DFT (r2SCAN) predicts that a random alloy of Y0.5Bi1.5Ir2O7 (space group Fd-3m) has a ΔH_mix of -7.0 meV/atom, a solid-solution interaction parameter W of -0.204 eV per shared site, a net spin magnetic moment per atom of 0.00 μB/atom, a crystallographic density D_x of 10.44 g cm⁻³ and a unit-cell volume increase over the Vegard value of -0.2 %.
DFT (r2SCAN) predicts that V8Cr2Co (space group C2/m) has a lightness in the CIE L*a*b* color space of 82, a colour parameter a* of 1, a b* coordinate in CIELAB colour space of 4 and a CIELAB chroma of 4.
DFT (LDA) gives a Bi atom occupying a Ti lattice site (BiTi) in Ti2ZnN (space group P63/mmc) (25% Bi doping) a density of states within about 0.4 eV of the Fermi energy of 0.482 states/eV per atom.
DFT (r2SCAN) gives WNi5Zn4 (space group P4/mmm) a plasma frequency of 4.84 eV, a square root of the mean-square Fermi velocity of 5.12 ×10⁵ m/s, a resistivity–mean free path product (ρλ) of 11.8 ×10⁻¹⁶ Ω m², a plasma frequency along the direction where it is lowest of 4.77 eV, a maximum Drude plasma frequency of 4.98 eV and a resistivity–mean free path product along the best axis of 11.2 ×10⁻¹⁶ Ω m².
DFT (r2SCAN) predicts that SrNiIn6 (space group P4/mmm) has an ε_2 at 3 eV excluding the intraband (Drude) term of 15 and an ε_2 at 5 eV excluding the intraband (Drude) term of 4.0.
DFT (r2SCAN) gives Bi2CuTaO6 (space group P21/c) a volume per atom of 14.0 Å³/atom.
DFT (r2SCAN) gives HfZr2Co4As4 (space group Pm) a largest sphere-integrated spin magnetic moment of 1.45 μB.
r²SCAN + SOC predicts that NaCl-type DyAs (remark: The undoped crystal's own electrons and holes change the coefficient by 10 μV/K or more up to 10²⁰ per cm³ at 300 K, up to 10²¹ at 600 K and up to 10²¹ at 900 K, and the second set's often at heavier doping and lower temperature too. Those values, of which some even have their sign reversed, hang on the overlap, and on giving electrons and holes the same relaxation time. r2SCAN can close a real gap. In the DFT code and without spin-orbit coupling, HSE06 gives these bands no gap) has an intrinsic thermopower at 300 K with a scattering rate proportional to the density of states of -6 μV K⁻¹, an intrinsic thermopower at 600 K with a scattering rate proportional to the density of states of -11 μV K⁻¹ and an intrinsic thermopower at 900 K with a scattering rate proportional to the density of states of -14 μV K⁻¹.
DFT (r2SCAN) gives Bi12SnO20 (space group I23) a bulk modulus K of 60 GPa.
Experimentally, unstrained Cu2O (cuprite, Pn-3m) has a highest zone-centre phonon of 605 cm⁻¹ (single crystal, infrared reflectance with Kramers-Kronig transformation). DFT (r2SCAN) gives cuprite Cu2O (+0.75% strain applied along the [111] axis) (remark: without LO-TO splitting) an ω_max(Γ) of 648 1/cm.
r²SCAN+rVV10 predicts that Pb(111) on Pr2O2Te(101) (remark: this method failed a lab check: work of separation) has a W_sep of 0.63 J m⁻².
r²SCAN+rVV10 gives Sc4CBr4Cl (space group C2/m) an optical reflectivity R at 450 nm of 15 %, an optical reflectivity R at 550 nm of 24 %, an optical reflectivity R at 633 nm of 31 % and an optical reflectivity R at 650 nm of 30 %.